We ran r2SCAN and HSE06 on high-pressure cubic palladium difluoride and found that its ω_LO,max is 460 cm⁻¹.
When monoclinic PdGa2Al8 (C2/m) is calculated with DFT-r2SCAN, the Bader volume averaged over Pd sites is 23.6 Å^3, the Bader volume averaged over Ga sites is 19.5 Å^3 and the Bader volume averaged over Al sites is 13.9 Å^3.
We ran DFT-r2SCAN on YMo2Fe10 (Immm) and found that its E_f is 0.06 eV/atom.
When CmPdCuSi2 (I-4m2) is calculated with DFT-r2SCAN, the mean net atomic charge of curium from Bader analysis is 1.48 e, the average QTAIM charge of Pd is -0.90 e, the average QTAIM charge of Cu is -0.16 e and the average QTAIM charge of Si is -0.21 e.
We ran DFT-r2SCAN on hexagonal Mg4Ir2GeSi (P-6m2) and found that its λ is 0.24, its share of the total EPC constant due to the three lowest-frequency phonon branches is 31 %, its T_c is 0.00 K, its anisotropic superconducting transition temperature is 0.00 K, its renormalized Sommerfeld coefficient γ_0(1 + λ_ep) is 4.9 mJ/(K² mol of formula units) and its total density of states at E_F (spin up + spin down) is 0.21 per eV per atom.
When cubic Ti3Mo (Fm-3m) is calculated with r2SCAN + SOC, the Mo orbital magnetic moment (spin quantization axis along a) is -0.006 μ_B.
When SrO (P63/mmc) (started as P63/mmc) is calculated with r2SCAN+D3(BJ), the lowest q = 0 optical phonon frequency ν_opt (minus sign if imaginary) is 125.4 cm⁻¹, the mean electronic dielectric constant ε_∞ is 3.161, the orientationally averaged refractive index in the long-wavelength limit is 1.778 and the birefringence (n_e − n_o) is 0.005. Measurements on SrO (Fm-3m) find an electronic permittivity of 3.46 and a refractive index of 1.802 (long-wavelength limit, n infinity).
When InGa3 (Fm-3m) is calculated with DFT-r2SCAN, the interband part of Im ε(ω) at a photon energy of 3 eV is 3.0 and the interband part of Im ε(ω) at a photon energy of 5 eV is 0.68.